* KSrPO4 in #62: r2SCAN+rVV10 atomic volume 13.8 Å^3/atom; vs expt.: volume 14.08 Å³/atom (293 K, diffraction)
* C5H6O4S3 in #15: r2SCAN+rVV10 shifted to the HSE06 gap energy at which direct absorption first reaches 1 per micrometre 3.37 eV, calculated onset–gap separation (E_onset − E_gap) 0.14 eV, energy at which direct absorption first reaches 10 per micrometre 3.39 eV, direct absorption coefficient at 589 nm 0.00 per μm, limiting efficiency of a 0.5-micrometre-thick solar cell based on the direct absorption spectrum 1.8 %
* SrSnV2O8 in #15, Sn-119 Mossbauer data: r²SCAN δ(Sn) relative to CaSnO3 or SnO2 -0.01 mm/s, Sn Mössbauer ΔEQ -0.29 mm/s, zz component of the Sn electric-field-gradient tensor in its principal axis system 3.30 ×10²¹ V/m², Sn-site field-gradient asymmetry parameter 0.64
* Sr2Pb in #62, electron carriers: r2SCAN + SOC (remark: The undoped crystal's own electrons and holes change the coefficient by 10 μV/K or more up to 10¹⁸ per cm³ at 600 K and up to 10¹⁹ at 900 K, and the second set's often at heavier doping and lower temperature too. Those values hang on the gap, and on giving electrons and holes the same relaxation time. r2SCAN usually makes a gap too narrow. HSE06 gives these bands a gap of 0.12 eV) peak thermoelectric power factor per relaxation time at 600 K for a thermopower magnitude of 100 μV/K or more 26 ×10¹⁰ W/(m K² s)
* Y2NiCu in #38: r²SCAN average net Bader charge per Y atom 1.49 e, average net Bader charge per Ni atom -1.57 e, average net Bader charge per Cu atom -1.41 e
* HP-Bi2O3: r²SCAN Raman shift of the strongest line 138 cm^-1, percentage contribution of the strongest mode to the total integrated Raman intensity 30, scattering efficiency of the strongest Raman line 1600 ×10⁻⁹ per cm per sr, total Raman efficiency S_tot 5400 ×10⁻⁹ per cm per sr, orientationally averaged clamped-ion permittivity 6.38
* BaYCoMnO5 in #99: r2SCAN+U zz component of the Ba electric-field-gradient tensor in its principal axis system 11.1 ×10²¹ V/m², Ba-site field-gradient asymmetry parameter 0.11, modulus of the barium nuclear quadrupole coupling e²Qq/h 63.6 MHz, highest Ba NQR frequency 31.9 MHz, zz component of the Y electric-field-gradient tensor in its principal axis system -0.58 ×10²¹ V/m², Y-site field-gradient asymmetry parameter 0.47
* KCuPtS3 in #63: HSE06 calculated VBM–CBM gap 0.00 eV
* TiCr2RuC2 in P63/mmc: PET-OMat-S (machine-learned potential) lowest q = 0 optical phonon frequency ν_opt (minus sign if imaginary) 49.03 cm^-1
* Pd3AuGa4 in #146: r²SCAN mean Bader atomic volume of palladium 17.1 Å3, mean Bader atomic volume of gold 19.7 Å3, mean Bader atomic volume of gallium 12.7 Å3
* CaIn2 in P63/mmc: r²SCAN calculated VBM–CBM gap 0.00 eV
* W2O2(PO4)(P2O7) in #14: r2SCAN+U energy above the convex hull 4 meV/atom, calculated density 3.95 g cm⁻³
* BaPb2O3 in #74: SevenNet-l3i5 (machine-learned potential) atomic volume 24.4 Å^3/atom
* Sn5Ge2Si9 in P1, neutral Sn vacancy (site 5 of 5), 32-atom cell: r²SCAN average nearest-neighbor outward relaxation at the defect site -0.304 Å, max. displacement of host atoms 1.050 Å
* Ca5CoO6 in #12, (131) surface, Ca5CoO6 termination above Ca5CoO6: r2SCAN+U outward displacement of the outermost O atoms relative to the slab centre -0.05 Å, outward displacement of the outermost Ca atoms relative to the slab centre 0.01 Å, outward displacement of the outermost Co atoms relative to the slab centre -0.24 Å
* BaTi2O5 in C2/m, holes: HSE06 + SOC thermopower S with 1e+18 carriers/cm³ at 600 K 712 μV K⁻¹, thermopower S with 1e+19 carriers/cm³ at 600 K 513 μV K⁻¹, thermopower S with 1e+20 carriers/cm³ at 600 K 314 μV K⁻¹, thermopower S with 1e+21 carriers/cm³ at 600 K 116 μV K⁻¹
* zircon (ZrSiO4), complex formed by a N-on-O substitution and an Y-on-Zr substitution: HSE06 M_tot (q = 0) 2 μB, M_tot (q = -1) 1 μB, M_tot (q = -2) 0 μB
* film of triclinic Mg2V2O7(001) on hexagonal MoS2(0001): r2SCAN+rVV10 work of separation W_sep 0.27 J/m2, shortest interfacial contact distance 2.83 Å, interface dipole potential step ΔV 0.02 eV
* C8H14ClN3O4S in #4: r2SCAN+rVV10 shifted to the HSE06 gap long-wavelength refractive index 1.71, ion-clamped dielectric constant 2.91, n at 589 nm 1.74, birefringence in the long-wavelength limit 0.040, birefringence at 589 nm 0.031, Abbe's number 30
* Cs4Re6(CN)4S9 in #2: r2SCAN+rVV10 energy spacing of the two uppermost valence bands 0.19 eV
* LaFe2C2 in #139: HSE06 calculated VBM–CBM gap 0.00 eV
* TiNb3Mo4 in #47: HSE06 electronic density of states near the Fermi level (within about 0.4 eV) 0.790 states/eV per atom
* Cs2LiScBi2 in #72: r2SCAN+rVV10 mh* along a 0.49 m0, effective hole mass along the crystallographic c axis 0.63 m0, hole mass along the b-axis 17 m0
* Mo2ZnC in #166: vdW-DF E_form -0.04 eV atom⁻¹
* BiGaO2S in #99, electron carriers: r2SCAN + SOC max. power factor/τ (T = 300 K) 2.5 ×10¹⁰ W/(m K² s), max. power factor/τ (T = 600 K) 7.9 ×10¹⁰ W/(m K² s), max. power factor/τ (T = 900 K) 15 ×10¹⁰ W/(m K² s)
* MgZrCoNi in F-43m: r²SCAN bare intraband plasma frequency ħω_p 3.96 eV, lowest plasmon energy 14.45 eV, −Re(ε)/Im(ε) at a wavelength of 633 nm 0.00, opaque-surface solar absorptance α_sol 45 %, luminous transmittance of a 10 nm thick film 25 %, average imaginary part of the interband relative permittivity (800–2500 nm) 24
* ordered Sr0.5Ca0.5Ge0.5Si3.5Ta2O14 in #1: r²SCAN atomic volume 14.3 Å^3/atom
* ScCu4Ag in #216: r²SCAN real part of the dielectric constant at a wavelength of 633 nm -7.6, absorptive part ε2 of the complex permittivity for 633 nm light 20
* TiMo11 in #65: r²SCAN bulk modulus K 258 GPa
* Rb2S2 in #189, P-on-S substitution, site 4h at 1/3 2/3 0.18: r2SCAN+rVV10 with HSE06 band edges number of unpaired electrons (q = 0) 1, number of unpaired electrons (q = -1) 0.00
* CaZnO2 in P-4m2: PET-MAD-S 1.6 (machine-learned potential) (remark: without LO-TO splitting) ω_max(Γ) 494 cm^-1
* CaYMg in P4/nmm: r²SCAN plasma energy 2.26 eV, rms band velocity at the Fermi level 2.80 ×10⁵ m/s, product of electrical resistivity ρ and carrier mean free path λ 31.2 ×10⁻¹⁶ Ω m², smallest intraband plasma frequency 0.80 eV, maximum plasma energy ħω_p 2.71 eV, product of resistivity and electron mean free path along the most favourable axis 21.9 ×10⁻¹⁶ Ω m²